First-principles data

1. YPd6Si4 in P-6m2: r²SCAN electron occupation of the 4d subshell per yttrium atom 2.1, E_F-referenced center of mass of the occupied Y 4d partial DOS -2.98 eV, electron occupation of the 4d subshell per palladium atom 9.2, E_F-referenced center of mass of the occupied Pd 4d partial DOS -4.25 eV, electron occupation of the 3p subshell per silicon atom 2.8, E_F-referenced center of mass of the occupied Si 3p partial DOS -4.36 eV
2. Sr8Ag3Au2 in Cmmm: r²SCAN atomic volume 35 Å³/atom
3. cadmium indate in I4_1/amd, Cr_{In} center, sublattice concentration 1/8: PBEsol (remark: doubtful: the moment doesn't fit the electron count, so bands are partly filled on this k-mesh) net μ_spin per cell 2.889 μ_B, largest on-site spin moment 2.456 μ_B
4. magnesium metagermanate ilmenite, Al_{Mg} center: r2SCAN with HSE06 band edges (remark: further charges may be stable) number of unpaired electrons per defect of charge +1 0.00, number of unpaired electrons per defect of charge 0 1
5. IrAu3Zn4 in P4/mmm: r²SCAN shortest Ir–Zn bond length 2.60 Å, shortest Au–Zn bond length 2.72 Å
6. PbTe2(001) surface in Pa-3, slab thickness = 15.3 Å: LDA surface ionisation energy 4.5 eV
7. CuAuWTe4 in I222: r²SCAN computed band gap 0.7 eV
8. ZnAlON in Pmc2_1, C_{O} center: r2SCAN with HSE06 band edges E(−/2−) - E_VBM 3.03 eV, E_CBM - E(−/2−) 0.41 eV
9. HgP2 in Pna2_1, Ge_{P} center, Wyckoff position 4a at (0.12, 0.44, 0.35), chemical potentials most favourable to the defect: r2SCAN with HSE06 band edges formation energy in the 0 charge state with the Fermi level at the valence band maximum 1.26 eV, formation energy in the -1 charge state with the Fermi level at the valence band maximum 1.46 eV
10. barium tungstate in P2_1/c, Cl_{O} center, at (0.14, 0.75, 0.71) on a 4e lattice site: r2SCAN with HSE06 band edges (remark: further charges may be stable) zero-phonon line (ZPL) for hole capture at q = 0 3.86 eV, relaxation energy E_rel (hole capture, initial charge 0) 1.02 eV, average phonon energy for hole capture in charge state 0 71 meV, lower limit of the Huang-Rhys parameter for hole capture at q = 0 14.3, classical NMP hole-capture barrier (initial charge state 0) 1.99 eV, vertical emission energy for radiative hole capture by the 0 state 2.84 eV
11. Rb2PuZrTe4 in P2/m: r2SCAN+rVV10 principal EFG component V_zz at the Zr site -2.66 ×10²¹ V/m², Zr quadrupolar asymmetry parameter η_Q 0.07, absolute value of eQV_zz/h at the zirconium nucleus 11.3 MHz, highest zero-field quadrupole resonance frequency of the Zr nuclei 3.40 MHz
12. Ba3ScU2O9 in Cm: r2SCAN+U E above hull 26 meV atom⁻¹, crystallographic density D_x 7.37 g/cc
13. a-Se0.52Ge0.22Si0.14Te0.12: r2SCAN+rVV10 (remark: a learned potential made the glass; this method failed its lab check; its conductivities tend to be low) AF thermal conductivity at 100 K 0.127 W/mK, AF thermal conductivity at 150 K 0.135 W/mK, AF thermal conductivity at 200 K 0.139 W/mK, AF thermal conductivity at 250 K 0.141 W/mK, AF thermal conductivity at 400 K 0.143 W/mK, AF thermal conductivity at 500 K 0.144 W/mK
14. copper(I) phosphate in P-43m: r²SCAN L* value 45, a* -1, b* value 0.00, chroma (C*_ab) 1
15. beta-Li2SO4 in P21/c: r²SCAN electron Fröhlich coupling constant 2.44, E_b (electron polaron) 206 meV, electron polaron mass 1.0 m0, mean LO phonon frequency ω_LO 82 meV
16. Ba3La4Te8 in C2/m: r2SCAN+rVV10 atomic volume 40 Å³/atom
17. gallium oxide in R-3: HSE06 computed band gap 4.2 eV [measured: Ga2O3 (β, C2/m): band gap = 4.85 eV]
18. Pd6Ag5Zn in Cmmm: r²SCAN resistivity–mean free path product along the worst axis 13.0 ×10⁻¹⁶ Ω m²
19. SnGe3Te4 in R3m: r2SCAN+rVV10 shear elastic modulus 24 GPa, modulus of elasticity in tension 59 GPa [measured: SnGe3Te4 (alloy, R3m): shear modulus = 16.5 GPa (resonant ultrasound spectroscopy at room temperature), Young's modulus = 42.9 GPa (resonant ultrasound spectroscopy at room temperature)]
20. hexagonal LaBr3 in P63/m, at 600 K: r2SCAN+rVV10 third-order anharmonic force in classically sampled thermal configurations as a percent of the harmonic force 25, percentage of the inverse lifetime of heat-carrying phonons due to four-phonon collisions 11, coherences' conductivity κ_C as a percentage of total lattice thermal conductivity 24
21. Ba2Zn3As2O2 in I4/mmm: HSE06 + spin-orbit coupling intrinsic conductivity normalised by the relaxation time τ at 600 K 0.00039 ×10¹⁸ per Ω m s, intrinsic conductivity normalised by the relaxation time τ at 900 K 0.017 ×10¹⁸ per Ω m s
22. PrCuCd(10-10) surface in P-62m, Pr-terminated, with Cu beneath: r²SCAN surface energy σ 1.3 J/m^2
23. delta-germanium disulfide, S_{i} center: r2SCAN+rVV10 with HSE06 band edges (remark: further charges may be stable) luminescence band width at 300 K for capture of an electron by the defect with charge +1 0.27 eV
24. Sr2Pb2CuFeO6 in Pnc2: r2SCAN+U net spin moment 0.0 μB/atom
25. tetragonal calcium tungstate: HSE06 ΔH_f -2.7 eV per atom [measured: formation enthalpy = -2.837 eV/atom (298 K)]
26. SrSi7P10 in P1, H_{i} center: HSE06 E(+/0) - E_VBM 1.34 eV, donor ionization energy (+/0) 0.02 eV
27. bismuthinite (Bi2S3) in Pnma, interstitial H, in the growth that favours it most: r2SCAN+rVV10 with HSE06 band edges formation energy with the Fermi level at midgap 0.53 eV
28. CuRu2(P2O7)2 in P-1, temp. 300 K: r²SCAN cutoff frequency for 50% of the phonon heat transport 60 1/cm, cutoff frequency for 90% of the phonon heat transport 199 1/cm
29. thallium arsenic selenide in R3m, uniaxial strain ∥ [1-100]: +2.25%: HSE06@PBE computed lowest direct bandgap 1.027 eV [measured: unstrained Tl3AsSe3 (R3m): band gap = 1.3 eV]
30. Ni3AuC in Pm-3m, B substituting for C, 1 in 7: r2SCAN+rVV10 mean density of states in a window of roughly ±0.4 eV centred on E_F 0.801 states/eV per atom, spin polarisation in the vicinity of the Fermi level -10.95 %, net μ_spin per cell 5.034 μ_B, largest on-site spin moment 0.234 μ_B
31. La2Ir4CuP3 in P-4m2: r²SCAN principal EFG component V_zz at the La site 2.45 ×10²¹ V/m², absolute value of eQV_zz/h at the lanthanum nucleus 12.2 MHz, highest zero-field quadrupole resonance frequency of the La nuclei 2.59 MHz, principal EFG component V_zz at the Cu site -0.49 ×10²¹ V/m², Cu quadrupolar asymmetry parameter η_Q 0.00
32. TmCo3B2 in P6/mmm: r²SCAN Curie–Weiss temperature excluding 4f moments 77 K